Calculated properties

In experiments on CsSb (P212121), the band gap is 0.8 eV. α-CsSb was studied in DFT-r2SCAN, where its calculated band gap equals 0.8 eV.

NiTlCl3 in Pm-3m was studied in r2SCAN+rVV10, where its density equals 5.62 g/cm³, its energy above competing phases equals 33 meV/atom and its cohesive energy equals 3.38 eV/atom.

Within DFT-r2SCAN, K2Te in Fm-3m (+2% biaxial strain in the (001) plane, other dimensions held) is found to have a calculated band gap of 2.5 eV.

Ti5Ru7Sn3 in P3m1 was studied in DFT-r2SCAN, where its density equals 9.40 g/cm³, its energy above competing phases equals 58 meV/atom, its cohesive energy equals 5.77 eV/atom and its states at Fermi level equals 0.09 per eV per atom.

Within DFT-PBE, Co5Ir in Amm2 (biaxially strained by +2% in the (100) plane) is found to have a calculated band gap of 0.0 eV.

When Ir3Ta (Pm-3m) is measured, a = 3.886 Å (diffraction) and the density is 20.6 g/cm³ (approximate). L12 Ir3Ta in Pm-3m was studied in DFT-PBEsol, where its lattice constant a equals 3.885 Å, its density equals 21.45 g/cm³, its mean distance to the nearest neighbour equals 2.747 Å and its mean distance from Ta to its 12 nearest neighbours equals 2.747 Å.

Within DFT-r2SCAN, Co3HfSi2 in P6/mmm (nonmagnetic calculation) is found to have a density of 9.17 g/cm³, a cohesive energy of 5.54 eV/atom and a states at Fermi level of 0.418 per eV per atom.

SiNH6 in R-3m was studied in r2SCAN+rVV10, where its density equals 0.91 g/cm³, its energy above competing phases equals 156 meV/atom and its cohesive energy equals 3.09 eV/atom.